Formula & Space group & Case & Method & Remark & Result & measured \\
\hline
V6WRu5 & Cmmm & - & r²SCAN & - & atomic volume 13.6 Å3/atom & - \\
ClLa$_2$O & R-3m, #166 & - & BEEF-vdW & - & frequency of the lowest Γ-point optical mode (negative values denote imaginary frequencies) 104.0 cm⁻¹ & - \\
lithium scandium tin oxide LiScSn$_2$O$_6$ & R3, #146 & -1.2% uniaxial strain along [0001] & r²SCAN & without LO-TO splitting & top zone-centre optical mode 707 cm⁻¹ & - \\
I-42d AgGaTe2(110) on F-43m CdSe(110) & - & - & r2SCAN+rVV10 with HSE06 band edges & not checked against measurements & hole barrier from AgGaTe$_2$ into CdSe 0.88 eV; electron barrier from CdSe into AgGaTe$_2$ 0.55 eV & - \\
YMg5Ni & Cmcm & - & r²SCAN & - & partial DOS of Y 4d states at E$_F$ per eV and Y atom 0.97; partial DOS of Ni 3d states at E$_F$ per eV and Ni atom 0.45 & - \\
cesium uranium rhenium oxide Cs$_2$U$_3$ReO$_{12}$ & R-3m, #166 & - & r2SCAN+U & - & hull distance 40 meV/atom; ρ$_{calc}$ 6.68 g/cm^3 & - \\
ferroelectric Al$_2$BaO$_4$ & - & - & r²SCAN & - & conduction-band effective mass 0.47 mₑ & - \\
scandium palladium hydride Sc$_7$Pd$_3$H$_8$ & P6$_3$mc, #186 & - & the RPA on a reaction (on r2SCAN's orbitals, with some energies from r2SCAN) & with the correction of another form of a product & RPA decomposition energy per H$_2$ released 0.69 eV per molecule & - \\
intermetallic Cu$_2$In & C2/c, #15 & - & LDA & - & D(E) averaged from about 0.2 eV below to about 0.2 eV above E$_F$ 0.280 states/eV per atom & - \\
potassium strontium titanium oxide KSrTi$_2$O$_6$ & P4/mmm, #123 & - & r²SCAN & - & E$_{form}$ -2.96 eV per atom & - \\
Be$_2$STe$_3$Zn$_2$ & Pmm2, #25 & - & HSE06 & without LO-TO splitting & top zone-centre optical mode 522 cm⁻¹ & - \\
Si & P4$_3$2$_1$2, #96 & - & GFN1-xTB (tight binding) & - & atomic volume 20.2 Å3/atom & Si (Fd-3m): volume 20.02 Å³/atom (diffraction) \\
barium palladium indium silicide BaPdInSi$_2$ & I4mm, #107 & - & r²SCAN & - & volume-specific absorption cross-section σ$_{abs}$/V of a small sphere in H₂O (400–700 nm) 21 μm²/μm³; volume-specific absorption cross-section σ$_{abs}$/V of a small sphere in H₂O (700–1350 nm) 5.4 μm²/μm³ & - \\
Ba12GaSi3S20 & Pm & - & HSE06 & - & calculated energy gap 0.88 eV & - \\
B$_3$O$_9$RbZn$_4$ & P2/c, #13 & - & r²SCAN & - & second-order elastic constant C$_{44}$ 27.5 GPa; second-order elastic constant C$_{55}$ 28.1 GPa; second-order elastic constant C$_{66}$ 23.3 GPa; second-order elastic constant C$_{15}$ 20.3 GPa; second-order elastic constant C$_{25}$ 3.6 GPa; second-order elastic constant C$_{35}$ 23.9 GPa & - \\
intermetallic TiPdAg & P4/nmm, #129 & - & r²SCAN & - & average Bader charge of Ti 0.94 e; average Bader charge of Pd -0.92 e; average Bader charge of Ag -0.01 e & - \\
CdCu$_2$SSe$_3$Si & Cm, #8 & +1.6% uniaxial strain along [100], other dimensions held & r2SCAN+rVV10 & - & total energy per atom referenced to zero strain 1.965 meV/atom; longitudinal stress in uniaxial tension (+) or compression (−) 1.838 GPa & - \\
cubic antiperovskite Ca$_3$GeO & Pm-3m, #221 & O vacancy defect (Vac$_\text{O}$), in the growth that favours it most & r2SCAN with HSE06 band edges & further charges may be stable & formation energy with the Fermi level at midgap 0.89 eV & - \\
C$_9$H$_{11}$BrN$_2$O$_3$ & P-1, #2 & - & r2SCAN+rVV10 shifted to the HSE06 gap & - & direct optical absorption onset E$_{onset}$ at 1 μm⁻¹ 4.29 eV; calculated energy difference ΔE (absorption onset minus band gap) 0.04 eV; direct optical absorption onset E$_{onset}$ at 10 μm⁻¹ 4.30 eV; direct-transition absorption coefficient α(589 nm) 0.00 per μm; η$_{max}$ of an ideal 0.5 μm thick solar cell (direct transitions only) 0.0 % & - \\
monoclinic Bi$_4$O$_{12}$Ti$_3$ & - & - & r2SCANh & - & atomic volume 12.8 Å3/atom & Bi4O12Ti3 (Fmmm): volume 12.97 Å³/atom (diffraction) \\
MgTiS3 & C2/c & - & r²SCAN & - & mean bond length between the Ti site and its 4 nearest neighbours 2.274 Å & - \\
I$_2$O$_6$Ra & C2/c, #15 & - & r²SCAN & - & conduction-band effective mass 1.10 mₑ & - \\
palladium lead fluoride PdPbF$_6$ & R-3m, #166 & - & HSE06 & doubtful & directionally averaged hole effective mass (harmonic mean) 2.161 mₑ & - \\
In0.75Al0.25Sb/InSb on InSb(001) & - & - & HSE06 + SOC & - & electron barrier from In$_{0.75}$Al$_{0.25}$Sb into InSb -0.256 eV; hole barrier from In$_{0.75}$Al$_{0.25}$Sb into InSb -0.053 eV; calculated E$_g$(In$_{0.75}$Al$_{0.25}$Sb) 0.387 eV; calculated E$_g$(InSb) 0.077 eV & - \\
alpha-cristobalite O$_2$Si & - & +1% biaxial strain in the (100) plane & r2SCANh & - & calculated energy gap 7.09 eV & unstrained O2Si (quartz, P3121): band gap 9.0 eV (approximate) \\
Nb₂AuN & Cmcm, No. 63 & - & r²SCAN & - & nearest-neighbour Nb–N distance 2.13 Å; nearest-neighbour Au–Au distance 2.70 Å & - \\
Pb(111) deposited on MoN(10−11) & - & - & r2SCAN+rVV10 & - & work of interfacial separation per unit area 1.71 J m-2; work of adhesion (limited to the metal's work of cohesion) 0.93 J m-2; contact angle (CA) 0 °; equilibrium interfacial distance d$_0$ 2.27 Å & - \\
scandium aluminum carbide ScAl$_3$C$_3$ & P6$_3$/mmc, #194 & - & HSE06 & - & min[E$_{CB2}$(k) − E$_{CB1}$(k)] for k near the CBM (HSE06, up to 5 eV) 0.13 eV; limited conduction-band DOS effective mass from HSE06 1.04 mₑ & - \\
zinc-blende MgTe & - & - & Meep, on r2SCAN with the gap of HSE06 & - & wire-grid polarization extinction ratio (PER) at 365 nm 0.8 dB; optical transmittance of the wire grid at a wavelength of 365 nm 96 % & - \\
tantalum iridium gallium antimonide Ta$_2$Ir$_2$GaSb & I-42d, #122 & - & r²SCAN & - & c$_V$(298 K) 0.151 J/g·K & - \\
tantalum niobium vanadium telluride TaNb$_2$VTe$_8$ & R3m, #160 & - & r2SCAN+rVV10 & - & atomic volume 27.2 Å3/atom & - \\
As$_2$O$_6$Sr & P-31m, #162 & substitutional La impurity at the Sr site (La$_\text{Sr}$), in the growth that favours it most & r2SCAN with HSE06 band edges & - & defect formation energy at the valence band maximum (q = +1) -3.01 eV; defect formation energy at the valence band maximum (q = -1) 7.20 eV & - \\